DFT results

Formula, Space group, System, Functional, Remark, Result, measured
orthorhombic lanthanum gallium oxide, #62, using the r²SCAN-relaxed structure, r²SCAN with independent particles and HSE06's gap, -, electronic permittivity 4.26, -
CaMgPd4Sn2, R-3m, -, DFT (r2SCAN), -, reflectance (450 nm) 39 %; reflectance (550 nm) 47 %; reflectance (633 nm) 58 %; reflectance (650 nm) 59 %, -
Fe6Ga2Al, C2/m, -, DFT (r2SCAN), -, elastic constant (C46) 14.3 GPa, -
amorphous Ti0.79Zn0.21O1.79, -, -, DFT (r2SCAN), a learned potential made the glass, static dielectric constant 28.324, -
Y4CTeSe2, #10, -, DFT (r2SCAN), -, plasma frequency 2.86 eV; rms Fermi velocity 4.72 ×10⁵ m/s; resistivity times mean free path 30.1 ×10⁻¹⁶ Ω m²; lowest plasma frequency 2.16 eV; highest plasma frequency 3.18 eV; resistivity times mean free path along best axis 24.6 ×10⁻¹⁶ Ω m², -
Sr2FeO2F2, #139, -1.2% [110] uniaxial strain, PET-OMat-S (machine-learned potential), without LO-TO splitting, highest zone-center phonon frequency 501 cm-1, -
film of cubic CoSi2(110) on orthorhombic Mo2C(010), -, -, r²SCAN+rVV10, -, work of separation 4.10 J/m²; shortest distance across 1.90 Å; contact potential 0.656 eV, -
YCoAl2, #63, -, DFT (r2SCAN), without LO-TO splitting, highest zone-center phonon frequency 354 cm-1, -
Na3LaY2Se6, C2/m, -, hybrid DFT (HSE06), -, computed band gap 2.77 eV, -
27R-SiC, R3m, -, Boltzmann equation in r²SCAN, -, "share of the lattice thermal conductivity that is tunnelling between modes at 300 K by the Boltzmann equation in r2SCAN 0.38 %; ratio of the best direction's lattice thermal conductivity to the worst's at 300 K by the Boltzmann equation in r2SCAN 1.32; lattice thermal conductivity in its worst direction at 300 K by the Boltzmann equation in r2SCAN 302.85 W/(m K); mean width of the phonons, as a share of their frequency, at 300 K by the Boltzmann equation in r2SCAN 0.13 %; mean lattice thermal conductivity in r2SCAN at 300 K 366.9 W/(m K)", "SiC (6H, P63mc): thermal conductivity = 4.9 W/(cm K) (293 K, doping 1e17 cm-3)"
Hf3GeO8, P-43m, self-trapped hole, DFT (r2SCAN), -, trapping energy 0.71 eV; level above valence band 1.85 eV; distortion energy 1.14 eV, -
Cs4Fe3F10, #64, -, r²SCAN+U, -, nearest neighbours (Fe–F) 1.94 Å; nearest neighbours (Cs–F) 2.95 Å, -
rock salt europium monosulfide, -, -, RPBE, -, isotropic shear modulus 35.2 GPa; isotropic Young's modulus 83.8 GPa; isotropic Poisson's ratio 0.191; elastic constant C11 112 GPa; elastic constant C12 11.6 GPa; elastic constant C13 11.6 GPa, "C11 = 130 GPa (ultrasonic velocity), C12 = 11 GPa (ultrasonic velocity)"
V6PtSn, #200, -, DFT (r2SCAN), -, "electrons per atom (filled shells, V 3d) 4.0; band centre from the Fermi level (filled shells, V 3d) -1.66 eV; electrons per atom (filled shells, Pt 5d) 8.7; band centre from the Fermi level (filled shells, Pt 5d) -4.55 eV; electrons per atom (filled shells, Sn 5s) 1.3; band centre from the Fermi level (filled shells, Sn 5s) -8.90 eV", -
Pd2SbTe3, #147, "Te_{i}[0], supercell of 36 atoms", optB86b-vdW, -, density of states within about 0.4 eV of the Fermi level 0.532 states/eV per atom, -
BiNiCrO5, #2, -, r²SCAN+U shifted to the HSE06 gap, -, refractive index at long wavelengths 2.28; electronic permittivity 5.19; refractive index at 589 nm 2.59; birefringence at long wavelengths 0.113; birefringence at 589 nm 0.387; onset of direct absorption at 1 per μm 2.10 eV, -
La2Co2In, #65, -, DFT (r2SCAN), -, formation energy -0.24 eV/atom, -
CdBeSe2, Pmc21, -, DFT (r2SCAN), -, highest phonon frequency 537 cm-1; highest longitudinal phonon frequency at gamma 537 cm-1; mean phonon frequency 209 cm-1; Debye temperature of the mean phonon frequency 402 K; widest phonon gap 142 cm-1; zero point energy 39.0 meV/atom, -
PdP3O9, #2, temperature: 300 K, DFT (r2SCAN), -, frequency below which heat is carried in 100 nm grains (50%) 71 cm-1; frequency below which heat is carried in 100 nm grains (90%) 260 cm-1, -
Tl2AgYCl6, #14, -, r²SCAN+rVV10, -, field gradient Vzz (Tl) -3.33 ×10²¹ V/m²; field gradient's asymmetry (Tl) 0.52; field gradient Vzz (Ag) -1.09 ×10²¹ V/m²; field gradient's asymmetry (Ag) 0.91; field gradient Vzz (Y) -0.65 ×10²¹ V/m²; field gradient's asymmetry (Y) 0.58, -
CrGeVO6, #102, temperature: 600 K, r²SCAN+U, -, lattice thermal conductivity 5.2 W/(m K); isotopically pure lattice thermal conductivity 5.2 W/(m K); lattice thermal conductivity in 100 nm grains 4.4 W/(m K); lattice thermal diffusivity 1.3 mm²/s; isochoric heat capacity 3.89 MJ/(m³ K); heat capacity weighted anharmonic linewidth percent of frequency 4.6, -
LaYTi, P4/nmm, -, DFT (r2SCAN), -, bulk modulus 42 GPa, -
Li15Mn4O(PO4)3P4, P2, (001) surface, DFT (r2SCAN), -, surface ionization energy 4.04 eV, -
BiCrS2, P2/c, -, DFT (r2SCAN), -, energy above hull 0.0 meV/atom; cohesive energy 3.68 eV/atom; density 6.14 g/cm³; formation energy with spin-orbit coupling -0.742 eV/atom, -